Simulation summary

Task: estimate the r²SCAN result for AlWO4 in C2/m.
Answer: crystallographic density D$_x$ 7.69 g/cm3, energy above the convex hull of competing phases -16 meV per atom and E$_{coh}$ 6.53 eV/atom
As measured, it has a density of 7.69 g/cm³ (single crystal).

Q: What does PET-MAD-S 1.6 (machine-learned potential) give for delafossite copper indium oxide?
A: The cell volume per atom is 14 Å^3/atom.
As measured, it has a volume of 13.60 Å³/atom (diffraction).

Q: What does GGA-PBE give for B$_2$Co$_3$Ta$_4$ in Cmmm?
A: The net magnetization is 0.0 μB/atom.

Task: estimate the r²SCAN result for CoH$_4$Sc in Cmcm.
Answer: net magnetization 0.0 μB/atom